Q: What does r²SCAN give for Pb2ZrTiO6 [P4mm]?
A: The density is 7.82 g/cm³, the energy above competing phases is 21 meV/atom and the cohesive energy is 5.93 eV/atom.

Q: What does GGA-PBEsol give for orthorhombic Fe1 Pt5 [Cmmm]?
A: The resistivity at 300 K (a) is 11 μΩ cm, the resistivity at 300 K (b) is 17 μΩ cm and the resistivity at 300 K (c) is 14 μΩ cm.

Task: estimate the r²SCAN result for tetragonal Ba1 Ge2 Mg6 [P4/mmm].
Answer: electrons per atom (filled shells, Ba 5p) 6.0, band centre from the Fermi level (filled shells, Ba 5p) -13.79 eV, electrons per atom (filled shells, Ge 4s) 1.7, band centre from the Fermi level (filled shells, Ge 4s) -8.30 eV, electrons per atom (filled shells, Ge 4p) 4.0 and band centre from the Fermi level (filled shells, Ge 4p) -2.28 eV

Task: estimate the PET-OMat-S (machine-learned potential) result for A15 V3Co (+1% [110] uniaxial strain).
Answer: volume 12.6 Å³ per atom

Task: estimate the DFT-LDA result for tetragonal Cd2 Pb3 S5 [I4/mmm] (+1.5% isotropic strain within the (100) plane).
Answer: calculated band gap 0.27 eV

Task: estimate the r²SCAN result for tetragonal ordered Cs0.5Na0.5H [P4/nmm].
Answer: hole mass (in the ab plane) 1.0 m_e

Task: estimate the GGA-PBEsol result for CdMg2Zn2O5 [C2].
Answer: electron effective mass 0.22 electron masses

Q: What does r2SCAN+U give for rhombohedral La3 Mn2 O14 Sb3(11-20) surface [R-3m] (terminated by half a layer of La2Sb2, with 2 O beneath)?
A: The surface energy is 1.45 J/m².

Q: What does r²SCAN give for orthorhombic Cu1 Si1 Ta1 [Imma]?
A: The mean Bader charge (Ta) is 0.85 e, the mean Bader charge (Cu) is -0.43 e and the mean Bader charge (Si) is -0.42 e.

Q: What does r²SCAN give for TiGeO3 [R-3]?
A: The bulk modulus is 37 GPa.

Task: estimate the HSE result for rhombohedral Ba1 N2 Zr1 [R-3m] (remark: doubtful).
Answer: calculated band gap 0.42 eV
As measured, Ba1 N2 Zr1 (P4/nmm) has a band gap of 1.97 eV (polycrystal, optical absorption edge).

Task: estimate the r2SCAN+rVV10 result for Ca4CoO6 [R-3c].
Answer: formation energy -2.74 eV per atom

Task: estimate the r2SCAN + SOC result for tetragonal La3 N5 P1 [I4/mcm].
Answer: spin magnetisation 0.09 T

Task: estimate the r2SCAN+rVV10 result for hexagonal Bi2 Pd1 Y6 [P-62m].
Answer: states at Fermi level with spin-orbit coupling 0.59 per eV per atom

Task: estimate the r2SCAN+U result for Y2Mn3Sb3O14 [C2/m].
Answer: electron effective mass 3.30 electron masses

Task: estimate the r2SCAN+rVV10 result for C18H17NO4 [P21].
Answer: electron mass (along a) 3.4 m_e

Task: estimate the r²SCAN result for tetragonal Ga2 Mn5 Si1 [I4/mmm] (remark: the magnetic order is undecided).
Answer: magnetic moment 0.84 μB per atom

Task: estimate the r2SCAN with HSE06 band edges result for a vacancy on the B sublattice in rhombohedral B1 Cl2 K1 O3 Zn2 [R32] (optimal growth conditions for forming the defect).
Answer: formation energy with Fermi level in mid gap 4.69 eV

Q: What does r²SCAN give for CaGaSn [P63/mmc]?
A: The states at the Fermi level is 0.099 per eV per atom.

Q: What does HSE give for rhombohedral Hf1 Hg1 O3 [R-3c]?
A: The hole mass (harmonic mean over directions) is 3.123 m_e and the highest zone-centre vibration of the computed cell is 764.4 cm⁻¹.

Q: What does r²SCAN give for tetragonal Be12 Mo1 [I4/mmm]?
A: The states at the Fermi level per eV per atom of its element (Mo 4d) is 0.79.

Task: estimate the HSE result for rhombohedral K2 O12 Pa1 U3 [R-3m].
Answer: calculated gap of one spin 3.54 eV

Q: What does r2SCAN+rVV10 give for triclinic C4H14N2O7S2Zn [P-1]?
A: The shear modulus is 12.1 GPa, the Young's modulus is 31.2 GPa, the Poisson ratio is 0.28, the density is 2.13 g/cm³, the hydrostatic bulk modulus is 23.7 GPa and the universal anisotropy index is 0.34.

Task: estimate the HSE06 + SOC result for conduction-band electrons in triclinic ordered Hf0.75Ti0.25O2 [P-1] (remark: The electrons are so heavy that they may hop rather than move in bands, which the calculation assumes).
Answer: Seebeck coefficient at 600 K (doping 1e+18 per cm³) -815 μV/K, Seebeck coefficient at 600 K (doping 1e+19 per cm³) -617 μV/K, Seebeck coefficient at 600 K (doping 1e+20 per cm³) -418 μV/K and Seebeck coefficient at 600 K (doping 1e+21 per cm³) -218 μV/K

Q: What does r²SCAN give for cubic Co4 Pd1 Rh1 [F-43m]?
A: The absorption of a small sphere in water (400 to 700 nm) is 12 μm²/μm³ and the absorption of a small sphere in water (700 to 1350 nm) is 5.0 μm²/μm³.

Task: estimate the r²SCAN result for cubic In1 Pd3 [Pm-3m].
Answer: plasma frequency 5.21 eV, rms Fermi velocity 4.69 ×10⁵ m/s and resistivity times mean free path 10.0 ×10⁻¹⁶ Ω m²

Q: What does r²SCAN give for monoclinic Ca1 O6 Ru1 Sr1 Y1 [Pc] (temp. 300 K)?
A: The lattice thermal conductivity within one 100 nm grain (a) is 2.1 W/(m K), the lattice thermal conductivity within one 100 nm grain (b) is 2.1 W/(m K) and the lattice thermal conductivity within one 100 nm grain (c) is 2.0 W/(m K).

Q: What does r²SCAN give for TiNbMnCo [P4mm]?
A: The colour CIELAB (L*) is 80, the colour CIELAB (a*) is 0.00, the colour CIELAB (b*) is -3 and the colour CIELAB (C*) is 3.

Q: What does DD-RSH-CAM give for monoclinic ordered CuIn0.75Al0.25O2 [C2/m]?
A: The calculated widest gap near the Fermi level is 2.803 eV and the calculated gap between filled and empty levels is 2.803 eV.

Q: What does r2SCAN+rVV10 give for monoclinic Cs3 Te6 Th1 U2 [C2/m]?
A: The nearest neighbours (Th–Te) is 3.16 Å, the nearest neighbours (U–Te) is 3.19 Å and the nearest neighbours (Cs–Te) is 3.76 Å.

Q: What does r²SCAN give for monoclinic Ag1 Ba1 La1 O3 [P21/m] (temp. 300 K)?
A: The lattice thermal conductivity is 2.2 W/(m K), the isotopically pure lattice thermal conductivity is 2.2 W/(m K), the lattice thermal conductivity in 100 nm grains is 1.8 W/(m K), the lattice thermal diffusivity is 1.2 mm²/s, the isochoric heat capacity is 1.79 MJ/(m³ K) and the heat capacity weighted anharmonic linewidth percent of frequency is 3.6.

Q: What does r²SCAN give for Hf2PdPt [Amm2]?
A: The states at the Fermi level per eV per atom of its element (Hf 5d) is 0.60, the states at the Fermi level per eV per atom of its element (Pd 4d) is 0.093 and the states at the Fermi level per eV per atom of its element (Pt 5d) is 0.11.